Computed values

tetragonal Ti2Co2Ni2GaAl [P-4m2] by r2SCAN meta-GGA -> volume per atom 12.5 Å3/atom
tetragonal YZnSbO [P4/nmm] by MACE-MPA-0 (machine-learned potential) -> volume per atom 20.2 Å3/atom
Sc3ZnC [P63/m] by PBEsol+U -> volume per atom 18.0 Å3/atom
tetragonal Na2CuAsS4 [I-42m] by GGA-PBEsol -> volume per atom 22.4 Å3/atom
rhombohedral TiZrCN [R3m] by r2SCAN meta-GGA -> volume per atom 11.2 Å3/atom
K12Au5Bi [Immm] by r2SCAN meta-GGA -> volume per atom 39.8 Å3/atom
monoclinic TlFePuO6 [C2/c] by r²SCAN+U -> volume per atom 13.3 Å3/atom
jamesonite Pb4FeSb6S14 by GGA-PBEsol -> volume per atom 22.6 Å3/atom; vs experiment: volume = 24.27 Å³/atom (296 K, diffraction)
laurite (RuS2), at 9 GPa by DFT-LDA -> volume per atom 13.7 Å3/atom; vs experiment: RuS2 (Pa-3) at ambient pressure: volume = 14.72 Å³/atom (diffraction)
monoclinic Pd3TeO6 [C2/m] by r2SCAN meta-GGA -> volume per atom 12.7 Å3/atom
TiWIr6 [P4/mmm] by PET-OMat-S (machine-learned potential) -> volume per atom 14.6 Å3/atom
trigonal Y3PTe2 [P-3m1] by r2SCAN meta-GGA -> volume per atom 27.1 Å3/atom
Heusler Ni2TiGa by vdW-DF-cx -> volume per atom 12.4 Å3/atom; vs experiment: volume = 12.71 Å³/atom (diffraction)
triclinic Ca4TiN4 [P-1], -3% uniaxial strain along [001] by GGA-PBEsol -> volume per atom 15.3 Å3/atom; vs experiment: unstrained Ca4TiN4 (P-1): volume = 15.77 Å³/atom (diffraction)
rhombohedral FrK(ClO4)2 [R-3m] by r2SCAN meta-GGA -> volume per atom 17.7 Å3/atom
triclinic C3H6Cl6Si3 [P-1] by rVV10 -> volume per atom 16.5 Å3/atom; vs experiment: volume = 17.37 Å³/atom (293 K, diffraction)
rhombohedral CS14 [R-3m] by PET-MAD-S 1.6+D3(BJ) (machine-learned potential) -> volume per atom 25.7 Å3/atom; vs experiment: volume = 25.30 Å³/atom (diffraction)
hexagonal Th6MnTl2 [P-62m] by revTPSS -> volume per atom 27.8 Å3/atom
orthorhombic Cs2Ba3(P2O7)2 [P212121] by HSE06 hybrid DFT -> volume per atom 18.0 Å3/atom; vs experiment: volume = 17.60 Å³/atom (296 K, diffraction)
tetragonal Pb2ZrTiO6 [I4mm] by r2SCAN meta-GGA -> volume per atom 13.6 Å3/atom
Zr2O [P-31m] by GGA-PBEsol -> volume per atom 15.5 Å3/atom
cubic BeCd3Se4 [P-43m] by r2SCAN meta-GGA -> volume per atom 25.4 Å3/atom
orthorhombic In4AlP4Sb [Imm2] by r2SCAN meta-GGA -> volume per atom 26.2 Å3/atom
monoclinic Co2IO6 [P2/m] by r²SCAN+U -> volume per atom 11.4 Å3/atom
rhombohedral ordered LuAs0.5Sb0.5 [R-3m] by GGA-PBEsol -> volume per atom 24.5 Å3/atom
orthorhombic ordered Ta0.5Nb1.5Ru [Amm2] by MACE-MPA-0 (machine-learned potential) -> volume per atom 16.6 Å3/atom
tetragonal Ti3TaIr2 [P4/mmm] by r2SCAN meta-GGA -> volume per atom 15.6 Å3/atom
tetragonal Ba3Bi2O6 [I4/mmm] by r2SCAN meta-GGA -> volume per atom 19.3 Å3/atom
W3Te4S2 [P1] by r²SCAN+rVV10 -> volume per atom 23.7 Å3/atom
PdCuAg [I4mm] by r2SCAN meta-GGA -> volume per atom 14.5 Å3/atom
monoclinic Mg4In4Ga [Cm] by r2SCAN meta-GGA -> volume per atom 22.5 Å3/atom
Fe8Al3 [R-3m] by r2SCAN meta-GGA -> volume per atom 12.2 Å3/atom